Calculated properties

Calculations on LiAgTe2 in Pnma (no spin) with r2SCAN+rVV10 yield a formation energy of -0.44 eV per atom.
With hybrid DFT (HSE06), we obtain for LiAlO2 in P41212 a computed band gap of 6.55 eV.
With r2SCAN+rVV10, from the optical spectrum, we obtain for tetragonal SrIr₂Si₂ in I4/mmm, #139 a plasma energy of the free electrons of 4.25 eV.
With hybrid DFT (HSE06), we obtain for rhombohedral Li₈PtO₆ in R3̄, #148 a computed band gap of 4.02 eV.
With DFT (r2SCAN), we obtain for orthorhombic Si₂ON₂ in Cmc2₁, #36 a volume of 11.9 Å³ per atom. When it is measured, the volume is 11.76 Å³/atom (diffraction).
With DFT (r2SCAN), we obtain for tetragonal SrFe₂Si₂ in I4/mmm, #139 a largest atomic moment of 2.12 μB, a magnetisation of 0.00 T, a size of the spin polarisation at Fermi level of 0.0 % and a lead of parallel spins over the best other order of -106 meV per magnetic atom.
With r2SCAN+rVV10, we obtain for trigonal TaVBr₆ in P3̄1m, #162 a net magnetic moment of 0.00 μB per atom.
With r2SCAN+rVV10, we obtain for YAc2O3I3 in P21/m (no spin) a computed band gap of 4.10 eV.
Calculations on hcp Mg (+1% biaxial strain in the (0001) plane) with DFT (PBEsol) yield a lattice constant a of 3.214 Å, a lattice constant c of 5.117 Å, a density of 1.764 g/cm³, a mean distance to the nearest neighbour of 3.160 Å, a shortest distance from Mg to its first shell of neighbours of 3.160 Å and a longest distance from Mg to its first shell of neighbours of 3.214 Å. Experimentally, unstrained Mg (P63/mmc) has a = 3.209, c = 5.21 Å (298 K) and a density of 1.74 g/cm³ (cast).
Calculations on zincblende CdS with DD-r2SCANH with spin-orbit coupling yield a computed band gap of 2.67 eV. In the lab, it shows a band gap of 2.42 eV (sphalerite, 298 K).
With r2SCAN+rVV10, for the best-conducting or the mean polarisation, we obtain for hexagonal BiNbS₂ in P6̄m2, #187 an energy of the lowest plasmon for the best-conducting or the mean polarisation of 19.94 eV.
With GW (G₀W₀@PBE), we obtain for tetragonal ZrO₂ in P4₂/nmc, #137 (+1.2% uniaxial strain along [110]) a computed smallest direct gap of 5.567 eV. Measurements on ZrO2 (tetragonal, P42/nmc) find a smallest direct gap of 5.87 eV (film, nanostructure, 5 nm layers in Al2O3 nanolaminate, Al2O3 absorption subtracted, optical transmission and reflection).
With r2SCAN+rVV10, we obtain for rhombohedral Ag₅BrF₄ in R3̄m, #166 a net magnetic moment of 0.00 μB per atom.
With DFT (PBE), we obtain for orthorhombic Cr₂F₅ in Imma, #74 a computed band gap of 1.30 eV.
With hybrid DFT (HSE06), we obtain for Na3LuTiO5 in C2 a static dielectric constant of 19.5.
With DFT (r2SCAN), we obtain for monoclinic Ca₂PdTiO₆ in P2₁/m, #11 an electronic permittivity of 8.70, a lowest optical vibration at Γ of 56 cm⁻¹, a highest vibration at Γ, with the longitudinal shift of 787 cm⁻¹ and a mean frequency of the polar vibrations of 64 cm⁻¹.
Calculations on hexagonal BaAlSn in P6̄m2, #187 with r2SCAN+rVV10 yield a density of 4.88 g/cm³, an energy above competing phases of 17 meV/atom, a cohesive energy of 3.72 eV/atom and a states at Fermi level of 0.44 per eV per atom.
With DFT (r2SCAN), we obtain for tetragonal RbNa₂ in P4/nmm, #129 a resistivity at 300 K of a square wire 8 nm wide in r2SCAN of 39.3 μΩ cm.
With r2SCAN+rVV10, we obtain for antifluorite K₂Se a volume of 37.0 Å³ per atom. Measurements on it find a volume of 37.69 Å³/atom (diffraction).
Calculations on tetragonal KNbCl₆ in I4̄, #82 with r2SCAN+rVV10 yield a formation energy of -1.78 eV per atom.
With hybrid DFT (HSE06), we obtain for cubic Tl₂MoSiF₆ in Fm3̄m, #225 a computed band gap of 0.54 eV.
With DFT (r2SCAN), we obtain for hexagonal MgAg₆Sn in P6̄m2, #187 a computed band gap of 0.00 eV.
With hybrid DFT (HSE06), we obtain for orthorhombic Cs₂Zn₃S₄ in Ibam, #72 a net magnetic moment of 0.00 μB per atom.
With DFT (r2SCAN), we obtain for tetragonal MgSn₂ in I4₁/amd, #141 a volume of 24.8 Å³ per atom.
With rev-vdW-DF2, we obtain for hexagonal Ta₂WB₆ in P6/mmm, #191 a net magnetic moment of 0.00 μB per atom.
With DFT (r2SCAN), we obtain for LuRhAs in P-62m a density of 11.18 g/cm³, a cohesive energy of 5.41 eV/atom and a states at Fermi level of 0.64 per eV per atom.
With DFT (PBEsol), we obtain for tetragonal TaRhCoAl in P4mm, #99 a resistivity at 300 K of 18.3 μΩ cm.
Calculations on monoclinic Rb₂HfO₃ in C2/m, #12 with r2SCAN+rVV10 yield a density of 6.64 g/cm³, an energy above competing phases of 85 meV/atom and a cohesive energy of 5.48 eV/atom.
With DFT (r2SCAN), we obtain for InGaAl2N4 in I-4 a lattice constant a of 4.567 Å and a lattice constant c of 9.040 Å.
With WC+SOC, we obtain for cubic GaP in F4̄3m, #216 (on the lattice of GaAs) a computed band gap of 0.76 eV. In the lab, unstrained GaP (zincblende, F-43m) shows a band gap of 2.25 eV (300 K).
Calculations on cubic CsMgNbO₄ in F4̄3m, #216 with r2SCAN+rVV10 yield a volume of 23.1 Å³ per atom.
Calculations on a two-dimensional crystal of monoclinic HfMoS₄ in Pm, #6 (2 layers) with PBE+D3(BJ) yield a cleavage energy of 0.53 J/m².